DFT results

* BiMgO3 (R3): DFT (r2SCAN) low-frequency dielectric constant 20.9
* Co(NH3)2Cl2 (C2/m): r2SCAN+U+rVV10 and HSE06 low-frequency dielectric constant 5.1
* CsNaCdS2 (I-4m2): DFT-PBEsol low-frequency dielectric constant 12.0
* YWN3 (R3c), -3% uniaxial strain along [11-20], other dimensions held: DFT-PBEsol low-frequency dielectric constant 77.2
* RbSbB2O6 (Cc): DFT (r2SCAN) low-frequency dielectric constant 6.8
* FeAs4 (C2/m): DFT (r2SCAN) low-frequency dielectric constant 25.5
* Ba3Sr3As2PBr3 (Cm), +3.6% biaxial strain in the (010) plane: DFT-PBEsol (remark: doubtful) low-frequency dielectric constant 16.4
* Ba3In2O5Cl2 (I4/mmm): DFT (r2SCAN) low-frequency dielectric constant 24.2
* BaMnO3 (P63cm): r2SCAN+U and HSE06 low-frequency dielectric constant 23.3
* ZnAu2F8 (P21/c): DFT (r2SCAN) low-frequency dielectric constant 5.1
* ruthenium tetraphosphide (C2221): DFT-PBEsol low-frequency dielectric constant 23.9
* HgZn2Se3 (Cc): r2SCAN and r2SCAN+rVV10 low-frequency dielectric constant 12.9
* KAg2PS4 (I-42m): DFT (r2SCAN) low-frequency dielectric constant 9.4
* ordered Mg0.6Zn0.4O (R-3m): DFT-PBEsol low-frequency dielectric constant 14.9
* Mg2Zn3S5 (Imm2): DFT (r2SCAN) low-frequency dielectric constant 7.6
* YBiO3 (P-3m1), 2 + 2 superlattice: DFT-PBEsol low-frequency dielectric constant 48.2
* tungsten ditelluride (R3m): r2SCAN and r2SCAN+rVV10 low-frequency dielectric constant 15.0
* Sr2V3O9 (P21/c): r2SCAN+U and HSE06 low-frequency dielectric constant 13.4
* rutile germanium dioxide (P42/mnm), +3% shear strain between [001] and [110]: DFT-PBEsol low-frequency dielectric constant 14.2; vs measured: unstrained GeO2 (P42/mnm): static permittivity = 14.5 (single crystal, in the basal plane, infrared reflectance)
* SrMgAsF (P4/nmm): DFT (r2SCAN) low-frequency dielectric constant 14.1
* In3VO6 (R-3): r2SCAN+U and PBEsol+U low-frequency dielectric constant 12.4
* ordered CaS0.75Se0.25 (P4/mmm): DFT-PBEsol low-frequency dielectric constant 12.0
* lithium iron phosphate (Pnma): r2SCAN+U, with HSE06's ε∞ low-frequency dielectric constant 8.2
* CsAgNpS3 (Cmcm): r2SCAN+rVV10 and HSE06 low-frequency dielectric constant 10.5
* La2Y2O4TeSe (Amm2): DFT (r2SCAN) low-frequency dielectric constant 26.9
* SrGe2F6 (C2/m): r2SCAN and r2SCAN+rVV10 low-frequency dielectric constant 7.0
* Al2Te5 (Cmc21): r2SCAN and r2SCAN+rVV10 low-frequency dielectric constant 30.8
* Pr3Si2S8I (C2/c): DFT (r2SCAN) low-frequency dielectric constant 12.8
* Zn2TaN3 (Cmc21): DFT (r2SCAN) low-frequency dielectric constant 12.1
* Sr3ZnCoO6 (C2/c): r2SCAN+U and PBEsol+U low-frequency dielectric constant 14.2
* Mn2GaAlSi2 (P4mm): HSEsol low-frequency dielectric constant 41.8
* LiScRhSb (F-43m): DFT-PBEsol low-frequency dielectric constant 27.6